| crystal | space group | system | measured | theory | remark | ΔE$_{f}$ [eV per atom] |
|---|---|---|---|---|---|---|
| HfTa2Nb2W12Os2 | Cmmm | - | - | r²SCAN | - | -0.17 |
| Cu5InF8 | R-3m | - | - | r²SCAN | - | -1.49 |
| ordered In$_{0.5}$Al$_{0.5}$BSbP | Pmm2 | - | - | PET-MAD-S 1.6 (machine-learned potential) | - | 0.09 |
| BP$_{2}$H$_{5}$ | P1 | - | - | r²SCAN+rVV10 | - | -0.07 |
| BaAg2ZnPb | Imm2 | - | - | PET-MAD-S 1.6 (machine-learned potential) | - | -0.29 |
| Sr2Zn4GeSi3 | P-4m2 | - | - | rSCAN | doubtful: it includes the strain energy of another functional's geometry | -0.33 |
| HfScInAl | I4/mmm | - | - | vdW-DF3-opt2 | - | -0.33 |
| ordered RbAl$_{0.5}$Ga$_{0.5}$S$_{2}$ | Pm | superlattice with 2/2 periodicity | - | PET-OMat-S (machine-learned potential) | - | -1.16 |
| Fe$_{2}$CoPt$_{3}$ | P2/m | - | - | GGA-PBEsol | - | -0.16 |
| TiCr$_{3}$B$_{8}$ | R3m | nonmagnetic calculation | - | r²SCAN | - | -0.49 |
| C$_{24}$H$_{26}$N$_{8}$ | P-1 | - | - | r²SCAN+rVV10 | - | 0.00 |
| orthorhombic LaFeO$_{3}$ | - | - | formation enthalpy = -2.848 eV/atom (298 K) | r²SCAN | - | -2.79 |
| La$_{3}$Se$_{4}$ | I-43d | - | formation enthalpy = -1340 kJ/mol (298 K) | DFT-LDA | - | -2.07 |
| HgInAsS | R3m | - | - | SOGGA | - | -0.18 |
| Hf$_{3}$Zr$_{2}$C$_{4}$N | R3m | - | - | r²SCAN | - | -1.31 |
| Na$_{3}$ScCl$_{6}$ | R3 | - | - | HSE | - | -2.11 |
| alpha-La$_{3}$Al$_{11}$ | - | - | formation enthalpy = -574 kJ/mol (powder, direct calorimetry) | r²SCAN | - | -0.41 |
| WRe$_{2}$Si$_{5}$ | P4/mmm | - | - | r²SCAN | - | -0.30 |
| NaMg$_{4}$PAs$_{2}$ | P4/mmm | - | - | GGA-PBEsol | - | -0.54 |
| V$_{2}$CoRh$_{3}$ | Cmmm | - | - | r²SCAN | - | -0.34 |
| ZrMoGe$_{2}$Sb$_{2}$ | P4mm | - | - | PET-MAD-S 1.6 (machine-learned potential) | - | -0.33 |
| Rb$_{2}$LiPbBr$_{5}$ | Cmc2$_{1}$ | - | - | r²SCAN+rVV10 | - | -1.63 |
| ordered Mg$_{0.75}$Cd$_{0.25}$O | P4/mmm | - | - | r²SCAN+rVV10 | doubtful: it includes the strain energy of another functional's geometry | -2.54 |
| Co$_{2}$GaGe | Fm-3m | - | - | RPA@PBEsol | doubtful: it includes the strain energy of another functional's geometry | -0.08 |